Simulation summary

orthorhombic LiInSe2 / r²SCAN+rVV10 / net moment: 0.00 μB/atom
LaCu2/Ge(110) stack / DFT-r2SCAN / interface energy: -1.10 J/m²
InAsTe3 (P2_1/m, monoclinic) / r²SCAN+rVV10 / absorption of a small sphere in water (400 to 700 nm): 8.1 μm²/μm³ / absorption of a small sphere in water (700 to 1350 nm): 1.7 μm²/μm³
gadolinium rhenium bromide Gd4ReBr4 (P4/ncc, tetragonal) / r²SCAN+rVV10 / site moments (Gd): 7.13 μB / site moments (Re): -0.64 μB
La2O2(SeO4) (C2/c, monoclinic) / DFT-r2SCAN / bulk over shear modulus: 2.66 / longitudinal sound speed: 5.32 km/s / transverse sound speed: 2.66 km/s / mean sound speed: 2.99 km/s / Debye temperature: 365 K / minimum lattice thermal conductivity: 1.0 W/(m K)
strontium yttrium iridium oxide SrYIrO6 (P-31c, trigonal) / DFT-r2SCAN / elastic constant (C11): 184 GPa / elastic constant (C12): 100 GPa / elastic constant (C13): 58.9 GPa / elastic constant (C33): 73.1 GPa / elastic constant (C44): 42.5 GPa / elastic constant (C15): 12.3 GPa
zinc tin chloride ZnSnCl6 (R-3, rhombohedral) / DFT-HSE06 (remark: doubtful: it includes the strain energy of another functional's geometry) / energy of formation: -0.97 eV/atom
tantalum vanadium oxide TaVO4 (P2/c, monoclinic) / r²SCAN+U / rms displacement along one axis at 298 K (Ta): 0.056 Å / rms displacement along one axis at 298 K (V): 0.059 Å / rms displacement along one axis at 298 K (O): 0.071 Å
AgGa3Al12 intermetallic (P4/mmm, tetragonal) / DFT-r2SCAN / field gradient Vzz (Ag): -1.40 ×10²¹ V/m² / field gradient's asymmetry (Ag): 0.00
Li2SnF6 (P321) / DFT-HSE06 / calculated smallest direct gap: 8.017 eV
rubidium cadmium fluoride Rb3Cd4F12 (Im-3m, cubic) / DFT-r2SCAN / permittivity at 633 nm (ε1): 1.0 / permittivity at 633 nm (ε2): 0.11
WRh5Zn4 intermetallic (P4/mmm, tetragonal) / DFT-r2SCAN / nearest neighbours (Rh–Zn): 2.56 Å / nearest neighbours (W–Rh): 2.70 Å
barium lutetium oxide Ba3Lu4O9 (R3, rhombohedral), holes in the valence band / r²SCAN + SOC (remark: The holes are so heavy that they may hop rather than move in bands, which the calculation assumes) / highest power factor over relaxation time (300 K): 9.4 ×10¹⁰ W/(m K² s) / highest power factor over relaxation time (600 K): 11 ×10¹⁰ W/(m K² s) / highest power factor over relaxation time (900 K): 11 ×10¹⁰ W/(m K² s)
potassium silver neptunium sulfide KAgNpS3 (Cmcm, orthorhombic) / DFT-r2SCAN / volume: 25.2 Å³/atom; vs experiment: volume 24.65 Å³/atom (296 K, diffraction)
Bi2ZnB2O7 (Pba2, orthorhombic) / r²SCAN shifted to the HSE06 gap / refractive index at long wavelengths: 2.04 / electronic permittivity: 4.16 / refractive index at 589 nm: 2.09 / birefringence at long wavelengths: 0.039 / birefringence at 589 nm: 0.043 / Abbe number: 29
SrAl2(PO4)2F2 (P2_12_12_1, orthorhombic), holes in the valence band / r²SCAN + SOC (remark: The holes are so heavy that they may hop rather than move in bands, which the calculation assumes) / Seebeck coefficient at 300 K (doping 1e+18 per cm³): 742 μV/K / Seebeck coefficient at 300 K (doping 1e+19 per cm³): 544 μV/K / Seebeck coefficient at 300 K (doping 1e+20 per cm³): 346 μV/K / Seebeck coefficient at 300 K (doping 1e+21 per cm³): 158 μV/K
1T-CrS2 / r²SCAN+rVV10 / bulk modulus: 56 GPa
MgAlAsTe (P3m1, trigonal) / r²SCAN+rVV10 / net moment: 0.00 μB/atom
LaSc3Al8 (P3m1) / r²SCAN-L / density of states within about 0.4 eV of the Fermi level: 0.575 states/eV per atom
yttrium scandium indium nitride YSc4In3N8 (C2/m, monoclinic), P on the N site (P_N) (next to 2 In, 2 Sc and 2 Y), 1 in 16 / DFT-r2SCAN / lattice constant a: 21.64 Å / lattice constant b: 3.315 Å / lattice constant c: 5.705 Å / mean distance from the doped site to its 6 nearest neighbours: 2.496 Å / change in volume per atom: 3.923 %
film of Ru(0001) on diamond-structured C(110) / r²SCAN+rVV10 / spacing: 1.89 Å
PdPtCuSn (I-4m2) / DFT-r2SCAN / elastic constant (C11): 221 GPa / elastic constant (C12): 145 GPa / elastic constant (C13): 162 GPa / elastic constant (C33): 215 GPa / elastic constant (C44): 61.9 GPa / elastic constant (C66): 59.7 GPa
tetragonal InGaSb2(001) [zincblende (100)] covered by chalcopyrite AgInTe2(001), fit 4 / DFT-HSE06 (remark: not checked against measurements) / valence offset (film less substrate): -0.26 eV / conduction offset (film less substrate): 0.43 eV
Sb3AsSe6 (P2_1/m, monoclinic), vacant Sb site (Va_Sb), site 2e at 0.43 0.25 0.86 / r²SCAN+rVV10 with HSE06 band edges / transition level above valence band (0/-1): 0.00 eV / transition level below conduction band (0/-1): 0.39 eV / transition level above valence band (-1/-2): 0.01 eV / transition level below conduction band (-1/-2): 0.38 eV / transition level above valence band (-2/-3): 0.03 eV / transition level below conduction band (-2/-3): 0.37 eV
gold indium tin antimonide Au4In3Sn2Sb (P3m1, trigonal) / DFT-PBEsol / net moment: 0.00 μB/atom
MgGeF4 (C2) / r²SCAN+rVV10 / highest phonon frequency: 634 cm-1 / highest longitudinal phonon frequency at gamma: 634 cm-1 / mean phonon frequency: 280 cm-1 / Debye temperature of the mean phonon frequency: 537 K / zero point energy: 52.1 meV/atom
PtAu5Cu6 intermetallic (Immm, orthorhombic), (001) facet, 17.7 Å film / DFT-r2SCAN / surface energy: 1.36 J/m2
silver tantalum sulfide Ag7TaS6 (Pc, monoclinic), vacant Ag site (Va_Ag), site 2a at 0.62 0.21 0.8, in the growth that favours it most / r²SCAN with HSE06 band edges / formation energy with Fermi level at valence band top (charge 0): 1.02 eV / formation energy with Fermi level at valence band top (charge -1): 1.09 eV
indium gallium aluminum nitride In3GaAl2N6 (P3m1, trigonal) / DFT-HSE06 / calculated smallest direct gap: 1.618 eV
CrCo5 intermetallic (Cm, monoclinic) / DFT-r2SCAN / mean Bader charge (Cr): 0.61 e / mean Bader charge (Co): -0.12 e
iron cobalt boride FeCoB (Fmmm, orthorhombic) / DFT-HSE06 / calculated band gap: 0.00 eV
film of Cu(001) on BaSO4(001) / r²SCAN+rVV10 with HSE06 band edges / electron barrier: 3.82 eV